{"formula": "ZrCuGa", "sg": "P6_3/mmc, no. 194", "xc": "r2SCAN+SOC", "heat of formation [eV per atom]": -0.49}
{"formula": "Pu3GeC", "sg": "P6_3/mmc, no. 194", "xc": "DFT-r2SCAN", "bare intraband plasma frequency ħω_p [eV]": 1.24, "lowest unscreened intraband plasma energy over electric-field directions [eV]": 0.55, "energy of the lowest plasmon mode [eV]": 14.30, "solar absorptance at zero transmittance [%]": 50, "visible light transmittance of a 10 nm film [%]": 25, "width of the energy range where the principal components of Re ε differ in sign [eV]": 0.00}
{"formula": "TiV5W2", "sg": "I4/mmm, no. 139", "xc": "DFT-r2SCAN", "heat of formation [eV per atom]": -0.01}
{"formula": "KHTeOF4", "sg": "P2_1, no. 4", "xc": "DFT-r2SCAN", "shear modulus [GPa]": 8.9, "E [GPa]": 23.2, "Poisson's ratio σ": 0.31, "ρ_calc [g/cm³]": 3.50, "inverse volume compressibility [GPa]": 19.7, "universal anisotropy index A^U": 0.76}
{"formula": "InSbO4", "sg": "P2_1/c, no. 14", "xc": "DFT-r2SCAN", "C44 [GPa]": 128, "C55 [GPa]": 92.9, "C66 [GPa]": 152, "C15 [GPa]": 43.6, "C25 [GPa]": -9.0, "C35 [GPa]": 37.4}
{"formula": "a-Al18.18O63.64Zr18.18", "case": "point defect Cu_i", "xc": "DFT-HSE06", "remark": "this method missed its lab check; a learned potential made the glass", "standard deviation over sites of the vertical charge transition level above the VBM, charge +3 to +2 [eV]": 0.35, "standard deviation over sites of the vertical charge transition level above the VBM, charge +2 to +1 [eV]": 0.41, "standard deviation over sites of the vertical charge transition level above the VBM, charge +1 to +2 [eV]": 0.40, "standard deviation over sites of the vertical charge transition level above the VBM, charge -1 to 0 [eV]": 0.68}
{"formula": "HfPt2Si2", "sg": "I4/mmm, no. 139", "xc": "optB88-vdW", "heat of formation [eV per atom]": -0.63}
{"formula": "La2Bi2Ti3O12", "sg": "Aea2, no. 41", "xc": "r2SCANh, of the electrons alone, at long wavelengths", "optical refractive index": 2.317, "birefringence magnitude": 0.064}
{"formula": "Heusler Rh2MnGe", "sg": "Fm-3m", "xc": "r2SCAN + spin-orbit coupling", "m_orb(Rh) for M ∥ a [μB]": 0.013, "m_orb(Mn) for M ∥ a [μB]": 0.016}
{"formula": "W2GaP", "sg": "P4mm, no. 99", "xc": "r2SCAN+rVV10", "heat of formation [eV per atom]": -0.08}
{"formula": "Ge2SeS", "sg": "R3m, no. 160", "case": "holes", "xc": "r2SCAN + spin-orbit coupling", "remark": "The undoped crystal's own electrons and holes change the coefficient by 10 μV/K or more up to 10¹⁹ per cm³ at 600 K and up to 10²⁰ at 900 K, and the second set's often at heavier doping and lower temperature too. Those values, of which some even have their sign reversed, hang on the gap, and on giving electrons and holes the same relaxation time. r2SCAN usually makes a gap too narrow. HSE06 gives these bands a gap of 0.64 eV", "Seebeck coefficient at 600 K and a carrier concentration of 1e+18 cm⁻³ [uV/K]": 21, "Seebeck coefficient at 600 K and a carrier concentration of 1e+19 cm⁻³ [uV/K]": 305, "Seebeck coefficient at 600 K and a carrier concentration of 1e+20 cm⁻³ [uV/K]": 160, "Seebeck coefficient at 600 K and a carrier concentration of 1e+21 cm⁻³ [uV/K]": 41}
{"formula": "Mn6Co5Ge", "sg": "Cmmm, no. 65", "xc": "DFT-r2SCAN", "(ρλ)_max (worst transport axis) [×10⁻¹⁶ Ω m²]": 20.6, "transport spin polarization P_t [%]": 75}
{"formula": "Ti4AuAg", "sg": "P4/mmm", "xc": "DFT-r2SCAN", "frequency of the lowest Γ-point optical mode (negative values denote imaginary frequencies) [cm⁻¹]": 72.19}
{"formula": "Sr2Ag2AsPO8", "sg": "Amm2", "xc": "DFT-HSE06", "computed E_g [eV]": 3.41}
{"formula": "Al(HPO4)(H2PO4)·H2O", "sg": "P21/c", "xc": "r2SCAN+rVV10", "effective hole mass along a direction tilted 10° from the c axis [m0]": 7.5, "hole effective mass along the b axis [m0]": 8.9, "effective hole mass along a direction tilted 10° from the normal to the b–c plane [m0]": 20}
{"formula": "BaAg4Sn", "sg": "F-43m, no. 216", "xc": "DFT-r2SCAN", "Fermi-level DOS projected onto Ba 5d orbitals (per eV per Ba atom)": 0.030, "Fermi-level DOS projected onto Ag 4d orbitals (per eV per Ag atom)": 0.002, "Fermi-level DOS projected onto Sn 5s orbitals (per eV per Sn atom)": 0.012, "Fermi-level DOS projected onto Sn 5p orbitals (per eV per Sn atom)": 0.054}
{"formula": "PdS2 on ZrSe2", "xc": "r2SCAN+rVV10", "binding energy per unit area [meV/Å²]": 14.85, "vertical distance between the layers [Å]": 3.229, "potential step due to the interface dipole [eV]": -0.097}
{"formula": "Rb2SrP2O7", "sg": "C2/c", "xc": "DFT-r2SCAN", "atomic volume [Å³/atom]": 16.3, "experiment": "volume = 16.19 Å³/atom (diffraction)"}
{"formula": "ZnMoO4", "sg": "P-1", "xc": "DFT-r2SCAN", "C45 [GPa]": 0.8, "C46 [GPa]": -1.9, "C56 [GPa]": -3.3}
{"formula": "HfVSi2O7", "sg": "C2", "xc": "DFT-HSE06", "distance from silicon to the closest atom in its first coordination shell [Å]": 1.601, "longest Si bond length in the first coordination shell [Å]": 1.634}
{"formula": "Pr8B7Cl7", "sg": "P-1, no. 2", "xc": "DFT-HSE06", "remark": "4f levels left out", "computed E_g [eV]": 0.00}
{"formula": "La6IrO12", "sg": "R-3, no. 148", "xc": "DFT-r2SCAN", "m_h (∥ ab) [m0]": 14, "m_h* along c [m0]": 27}
{"formula": "Cu5ZnGe", "sg": "C2/c", "xc": "DFT-r2SCAN", "Cu 3d orbital occupancy per atom": 9.8, "DOS-weighted average of E − E_F over occupied Cu 3d states [eV]": -3.27, "Zn 3d orbital occupancy per atom": 10, "DOS-weighted average of E − E_F over occupied Zn 3d states [eV]": -7.56, "Ge 4s orbital occupancy per atom": 1.6, "DOS-weighted average of E − E_F over occupied Ge 4s states [eV]": -9.02}
{"formula": "TaV2WMo5", "sg": "Cmc21", "xc": "DFT-r2SCAN", "Fermi-level DOS including spin-orbit effects [per eV per atom]": 0.50}
{"formula": "DyAsS", "sg": "Pnma, no. 62", "xc": "DFT-HSE06", "undoped conductivity σ along lattice vector a divided by scattering time τ at room temperature [×10¹⁸ per Ω m s]": 0.094, "undoped conductivity σ along lattice vector a divided by scattering time τ at 600 K [×10¹⁸ per Ω m s]": 0.22, "undoped conductivity σ along lattice vector a divided by scattering time τ at 900 K [×10¹⁸ per Ω m s]": 0.37, "intrinsic b-axis conductivity per unit relaxation time (σ_b/τ) at room temperature [×10¹⁸ per Ω m s]": 8.7, "intrinsic b-axis conductivity per unit relaxation time (σ_b/τ) at T = 600 K [×10¹⁸ per Ω m s]": 23, "intrinsic b-axis conductivity per unit relaxation time (σ_b/τ) at T = 900 K [×10¹⁸ per Ω m s]": 38}
{"formula": "ScZrMoO6", "sg": "P4_2nm, no. 102", "xc": "r2SCAN+U", "298 K rms displacement ⟨u_c²⟩^(1/2) of scandium atoms [Å]": 0.065, "298 K rms displacement ⟨u_⊥c²⟩^(1/2) of scandium atoms [Å]": 0.074, "298 K rms displacement ⟨u_c²⟩^(1/2) of zirconium atoms [Å]": 0.065, "298 K rms displacement ⟨u_⊥c²⟩^(1/2) of zirconium atoms [Å]": 0.075, "298 K rms displacement ⟨u_c²⟩^(1/2) of molybdenum atoms [Å]": 0.057, "298 K rms displacement ⟨u_⊥c²⟩^(1/2) of molybdenum atoms [Å]": 0.060}
{"formula": "MnS2", "sg": "Fd-3m, no. 227", "xc": "DFT-r2SCAN", "ε′(633 nm)": 5.2, "imaginary relative permittivity (2nk) at 633 nm": 18}
{"formula": "CoTi3S6", "sg": "P-31c", "xc": "DFT-r2SCAN", "shear modulus [GPa]": 54.5, "E [GPa]": 130, "Poisson's ratio σ": 0.19, "ρ_calc [g/cm³]": 3.82, "inverse volume compressibility [GPa]": 69.8, "universal anisotropy index A^U": 0.30}
{"formula": "MgI2(01-11) on a NaErS2(10-14) substrate", "xc": "r2SCAN+rVV10", "work of separation per unit area [J m-2]": 0.485, "minimum interfacial distance [Å]": 2.49, "interface dipole potential step ΔV [eV]": 0.711}
{"formula": "La4MgCo", "sg": "F-43m, no. 216", "xc": "DFT-r2SCAN", "atomic volume [Å³/atom]": 29.7}
{"formula": "Cr2VO6", "sg": "P42/mnm", "xc": "DFT-r2SCAN", "net magnetization [μB/atom]": 0.56}
{"formula": "MoO2Cl2", "sg": "R32, no. 155", "xc": "DFT-r2SCAN", "computed Kane energy at the minimum direct band gap [eV]": 0.00}